DFT results

A freestanding sheet of molysite (iron trichloride) (1-layer) was studied in rVV10 (remark: not the ground state), where its energy of cleavage equals 0.25 J/m².

RhCa2LiN2 (Pmmm, no. 47) was studied in r2SCAN meta-GGA, where its calculated density equals 3.72 g/cc, its cohesive energy (E_coh) equals 4.19 eV per atom and its electronic DOS g(E_F) equals 0.16 per eV per atom.

Al2PtMg (Cmcm, no. 63) was studied in PBEsol with the coupling to phonons, where its electronic heat capacity coefficient γ_el equals 4.39 mJ/(mol K²).

FeNa2Cl4 (Pbam, no. 55) was studied in r2SCAN+U+rVV10, where its maximum altermagnetic spin splitting equals 0.06 eV, its average altermagnetic spin splitting equals 0.006 eV and its energy gain of the most stable altermagnetic configuration over the lowest non-altermagnetic one equals 0.2 meV per magnetic atom.

Within r2SCAN+rVV10, PbLi2SiS4 (I-42m, no. 121) is found to have a calculated density of 3.90 g/cc, a signed distance to the hull of all other phases (positive above) of -25 meV per atom and a cohesive energy (E_coh) of 4.03 eV per atom.

lunar caustic (R-3c, no. 167) was studied in GLLB-SC, where its computed smallest direct gap equals 3.292 eV.

Within HSE06 hybrid DFT, GeSbI2 (R-3m) is found to have a computed E_g (direct) of 0.37 eV.

c-boron nitride (uniaxial strain ε = +1.2% along [001]) was studied in non-SCC DFTB (tight binding), where its computed smallest direct gap equals 8.777 eV. Measurements on BN (hexagonal (h-BN), P63/mmc) find a smallest direct gap of 6.4 eV (film, 300 K, photocurrent spectroscopy).

Within r2SCAN+rVV10, diyttrium trisulfide (R-3c, no. 167) (non-spin-polarized) is found to have a calculated density of 3.62 g/cc and a cohesive energy (E_coh) of 5.98 eV per atom. In the lab, Y2S3 (P21/m) shows a cohesive energy of 5.91 eV per atom (heats of formation). In the lab, Y2S3 (monoclinic, P21/m) shows a density of 3.87 g/cm³ (theoretical density).

Ti2Co (Fm-3m, no. 225) was studied in DFT (PBE) (remark: without LO-TO splitting), where its top zone-centre optical mode equals 265 1/cm.

Within DFT (PBE), SnGe2SeTe2(11-20) surface (P3m1, no. 156) (8.4 Å thick layer) is found to have a γ_surf of 0.21 J/m².

β-Li3N (P63/mmc) (no spin) was studied in r2SCAN+rVV10, where its average volume per atom equals 8.4 Å³ per atom. When Li3N (P6/mmm) is measured, the volume is 11.36 Å³/atom (diffraction).